MgHgPb in F-43m by DFT-r2SCAN -> solar absorptance αs (flat surface) 35 %, Q_LSP (−ε′/ε″) at 532 nm 1.05, reflectivity at 532 nm 76 %, daylight transmittance at a film thickness of 10 nm 13 %, reflectance difference between polarizations at 532 nm 0 points, second-largest principal plasma energy ħω_p as a fraction of the largest 1
RbPt2 in Fd-3m by DFT-PBE -> heat of formation -0.03 eV/atom
Sc4N2S3 in C2/m by DFT-HSE06 -> computed smallest valence-to-conduction band separation at the same k-point 2.46 eV
Rb2LiYCl6 in Fm-3m by time-dependent LDA -> energy loss at the strongest EEL peak by time-dependent density functional theory 21.8 eV
SrPbAlNbO6 in P4_2/mmc by DFT-r2SCAN -> computed band-gap energy 2.92 eV
2H β-gallium(II) selenide, nanosheet, 3-layer by r²SCAN+D3(BJ) -> energy of cleavage 0.26 J/m^2
CsLuCdSe3 in Cmcm by DFT-HSE06 -> computed smallest valence-to-conduction band separation at the same k-point 3.08 eV
NdNiGe3 in I4mm by DFT-r2SCAN (remark: 4f moments left out) -> net spin moment 0.00 μ_B/atom
CsKSiF6 in F-43m by DFT-PBEsol -> low-frequency dielectric constant 9.0
dicalcium ruthenate in Cmce by r²SCAN, from the Fermi surface -> average plasma frequency 2.56 eV
rock-salt TiN in Fm-3m, -1% uniaxial strain along [111] by DFT-r2SCAN -> volume per atom 9.4 A^3/atom; vs lab value: unstrained TiN (Fm-3m): volume = 9.49 Å³/atom (diffraction)
CdSnTeO6 in P312 by DFT-HSE06 -> volume per atom 12.9 A^3/atom